crystal & space group & measured & method & remark & result \\
\hline
CsBF$_4$ & I4$_1$/amd, tetragonal & CsBF4 (barite type, Pnma): density 3.305 g/cm³ & r2SCAN & - & density 3.57 g/cm3; decomposition energy (negative if stable) -232 meV per atom; cohesive energy of the solid 4.95 eV/atom \\
Ge$_2$Ga$_2$Se$_5$ & P$\bar{3}$m1, trigonal & - & r²SCAN+rVV10 & - & density of states within about 0.2 eV of the Fermi energy 0.146 states/eV per atom \\
ordered Na$_{0.5}$Li$_{0.5}$CuTe & R3m, rhombohedral & - & HSE06 & - & calculated energy gap 1.65 eV \\
W$_2$CSi & Pmm2, orthorhombic & - & PBE & - & formation energy 0.11 eV/atom \\
In$_2$GaP$_3$ & I$\bar{4}$m2, tetragonal & - & PBE0@PBE & - & calculated min. direct gap 2.290 eV \\
NaCl-type CsF & - & CsF (Fm-3m): highest zone-centre phonon 127 cm⁻¹ (film, far-infrared transmission) & PBEsol & without LO-TO splitting & highest optical phonon frequency at Γ 119 cm-1 \\
Zn2SSe & P3m1 & - & PET-OMat-S (machine-learned potential) & - & lowest optical phonon frequency at Γ (imaginary shown as negative) 61.53 cm-1 \\
ordered W$_{0.75}$Mo$_{0.25}$ & P4$_2$/mmc, tetragonal & - & PBEsol & - & basal-plane resistivity due to electron-phonon scattering at 300 K 15.29 micro-ohm cm; phonon resistivity ρ$_{ph}$ parallel to c at T = 300 K 14.80 micro-ohm cm; total EPC strength λ 0.289; electron mean free path λ (300 K) 9.747 nm \\